First-principles data

* Hf1 N2 Ti2 (No. 71): SOGGA (remark: doubtful: it includes the strain energy of another functional's geometry) formation energy per atom -1.72 eV/atom
* Al2 As6 Ga3 Tl1 (No. 156): vdW-DF-cx (remark: doubtful: it includes the strain energy of another functional's geometry) formation energy per atom -0.23 eV/atom
* Ta2W3Ru4 (P-3m1): HSE06 formation energy per atom -0.04 eV/atom
* B2 NiGa (No. 221): PBEsol formation energy per atom -0.41 eV/atom; vs measured: formation enthalpy = -91 kJ/mol (B2)
* Sc3 Si2 (No. 127): r2SCAN+rVV10 formation energy per atom -0.79 eV/atom
* O6 Pb1 Se2 (No. 14): r2SCAN formation energy per atom -0.84 eV/atom
* Al1 Hf3 Rh4 (No. 123): r2SCAN formation energy per atom -0.95 eV/atom
* In1 Ti1 (No. 62): r2SCAN formation energy per atom -0.20 eV/atom
* Al1 As2 Ga4 P3 (No. 44): PBEsol formation energy per atom -0.40 eV/atom
* cubic Si3N4: PET-OMat-S (machine-learned potential) formation energy per atom -1.01 eV/atom; vs measured: formation enthalpy = -776 kJ/mol (powder, oxide melt drop solution calorimetry)
* Al1 Co1 Hf1 (No. 189): PET-OMat-S (machine-learned potential) formation energy per atom -0.57 eV/atom
* Y3NiAl3Ge2 (P-62m): r2SCAN formation energy per atom -0.81 eV/atom
* RbZnBi (P4/nmm): PBEsol formation energy per atom -0.24 eV/atom
* ZnO (R3m): LDA (remark: doubtful: it includes the strain energy of another functional's geometry) formation energy per atom -1.72 eV/atom; vs measured: ZnO (wurtzite, P63mc): formation enthalpy = -83.17 kcal/mol
* Ba1 Ga1 Ge2 Pd1 (No. 119): r2SCAN formation energy per atom -0.56 eV/atom
* Au1 Ni1 Pd2 (No. 156): PET-OMat-S (machine-learned potential) formation energy per atom 0.05 eV/atom